Task: estimate the HSE06 hybrid DFT result for CuAu-ordered CuInSe2.
Answer: V/N 24.8 Å3/atom
Experimentally, CuInSe2 (I-42d) has a volume of 24.26 Å³/atom (diffraction).

Q: What does r2SCAN+rVV10 with HSE06 band edges give for lithium substituting for mercury in As4HgIn4Se in R3m, rhombohedral?
A: The charge-state transition level (-1/0) referenced to the VBM is 0.03 eV and the charge-state transition level (-1/0) under the CBM is 0.27 eV.

Q: What does r2SCAN meta-GGA give for ZrTa3Nb4 in P4/mmm?
A: The Bader partial charge averaged over Zr sites is 0.89 e, the Bader partial charge averaged over Ta sites is -0.23 e and the Bader partial charge averaged over Nb sites is -0.05 e.

Q: What does AK13 give for AlAs2B2P in Imm2, orthorhombic?
A: The harmonic average of the effective mass of holes over crystal directions is 0.293 m_0.

Task: estimate the r2SCAN meta-GGA result for NaSeTeY in R3m, rhombohedral (using the NaBiSeTe cell parameters).
Answer: calculated band gap 1.80 eV

Task: estimate the GGA-PBEsol result for Co2Mo3NiSi3 in P3m1, trigonal.
Answer: bulk modulus B_0 206 GPa

Q: What does r2SCAN meta-GGA give for the (010) surface of Ga6P5Sb in Cm (17.6 Å film)?
A: The calculated band gap is 0.58 eV.

Task: estimate the r2SCAN meta-GGA result for gamma-B.
Answer: shear elastic modulus 247 GPa and modulus of elasticity 544 GPa
When B (amorphous) is measured, the Young's modulus is 440 GPa (in tension). When B (phase not stated) is measured, the shear modulus is 201 GPa (ceramic, ultrasonic velocity).

Task: estimate the r2SCAN meta-GGA result for Ni9Se8 in Fm-3m, cubic.
Answer: plasma frequency 2.81 eV, r.m.s. Fermi speed 2.76 ×10⁵ m/s, bulk resistivity × electron mean free path 18.5 ×10⁻¹⁶ Ω m² and transport spin polarisation 42 %

Task: estimate the GGA-PBEsol result for Ca3O6W in P2_1/c, monoclinic (P = 4.5 GPa).
Answer: V/N 12.3 Å3/atom
In experiments on Ca3O6W (P21/c) at ambient pressure, the volume is 12.91 Å³/atom (diffraction).

Q: What does GGA-PBEsol give for Cd2Mg3S2Te3 in R3m (+2% biaxial strain in the (0001) plane, other dimensions held)?
A: The strain energy per atom is 6.928 meV/atom and the average in-plane stress (σ_xx + σ_yy)/2 (tensile > 0) is 1.811 GPa.

Task: estimate the r2SCAN+rVV10 result for PSn2Te in R-3m, rhombohedral.
Answer: σ_abs/V for a small spherical nanoparticle in water at λ = 400–700 nm 8.2 μm²/μm³ and σ_abs/V for a small spherical nanoparticle in water at λ = 700–1350 nm 3.8 μm²/μm³

Task: estimate the r2SCAN meta-GGA result for B6LaW2 in Immm, orthorhombic.
Answer: ε_2 at 0.5 eV excluding the intraband (Drude) term 41, ε_2 at 0.75 eV excluding the intraband (Drude) term 41, ε_2 at 1 eV excluding the intraband (Drude) term 35, ε_2 at 1.25 eV excluding the intraband (Drude) term 35, ε_2 at 1.5 eV excluding the intraband (Drude) term 27 and ε_2 at 2 eV excluding the intraband (Drude) term 17

Task: estimate the r2SCAN+U shifted to the HSE06 gap result for F6NiSr in R-3, rhombohedral.
Answer: n_o(589 nm) 1.71 and real part of the refractive index for E ∥ c at 589 nm 1.72

Task: estimate the r2SCAN+rVV10 with HSE06 band edges result for R-3 Mo3Te4(01-12) on P-3m1 La2O3(0001) (remark: this method failed a lab check: a barrier's change between two metals on one substrate).
Answer: E_c − E_F at the interface 3.20 eV and E_F − E_v at the interface 2.08 eV

Q: What does HSE12s give for Ag2C3CuN3S3 in Cm, monoclinic ((001) in-plane biaxial strain of +3.6%)?
A: The calculated band gap is 3.35 eV.

Task: estimate the r2SCAN meta-GGA result for CuLa2S5Ti in Cmc2_1, orthorhombic.
Answer: rms displacement u_rms of La along [100] at T = 298 K 0.070 angstrom, root mean square displacement (RMSD) of La along the crystallographic b axis at 298 K 0.088 angstrom, root-mean-square displacement of lanthanum along the c axis at 298 K 0.092 angstrom, rms displacement u_rms of Cu along [100] at T = 298 K 0.111 angstrom, root mean square displacement (RMSD) of Cu along the crystallographic b axis at 298 K 0.107 angstrom and root-mean-square displacement of copper along the c axis at 298 K 0.100 angstrom

Q: What does r2SCAN+rVV10 give for Cu2HgSnTe4 in I-42m?
A: The Sn 5p electron count per atom (filled states) is 2.2, the Te 5s electron count per atom (filled states) is 1.8, the barycentre of the filled part of the Te 5s band referenced to the Fermi energy is -11.82 eV, the Te 5p electron count per atom (filled states) is 4.6 and the barycentre of the filled part of the Te 5p band referenced to the Fermi energy is -3.26 eV.

Task: estimate the r2SCAN meta-GGA result for the (100) surface of Pb3(PO4)2 in C2/c (ending in half a plane of Pb over O).
Answer: outward displacement of the outermost Pb atoms relative to the slab centre -0.44 angstrom

Task: estimate the r2SCAN+rVV10 result for Cu2GaTe3 in Cc, monoclinic.
Answer: Cu 3d electron count per atom (filled states) 9.8, barycentre of the filled part of the Cu 3d band referenced to the Fermi energy -2.52 eV, Ga 4s electron count per atom (filled states) 1.2, barycentre of the filled part of the Ga 4s band referenced to the Fermi energy -7.12 eV, Ga 4p electron count per atom (filled states) 1.9 and Te 5s electron count per atom (filled states) 1.7

Task: estimate the r2SCAN+rVV10 result for Na2UNp2S6 in C2/m.
Answer: m_e* (DOS) 2.1 m_0, conduction band effective density of states N_c at 300 K 7.9e+19 cm^-3, energy difference from the first conduction band to the next with the same spin 0.43 eV, energy offset to the CBM of the other spin channel 1.06 eV, hole mass 1.4 m_0 and valence-band density-of-states effective mass 1.3 m_0

Task: estimate the r2SCAN+U result for CaNi2(O2)(PO4)2 in Fddd.
Answer: density ρ 3.85 g/cc

Task: estimate the SevenNet-0 (machine-learned potential) result for Zn3SSeTe in Cm.
Answer: wavenumber of the lowest-lying optical phonon at the Brillouin zone centre (negative if imaginary) 57.28 cm⁻¹

Q: What does r2SCAN meta-GGA give for Ag4BiF10 in I4/m, tetragonal?
A: The mean Bader atomic volume of silver is 15.8 Å3, the mean Bader atomic volume of bismuth is 15.9 Å3 and the mean Bader atomic volume of fluorine is 12.8 Å3.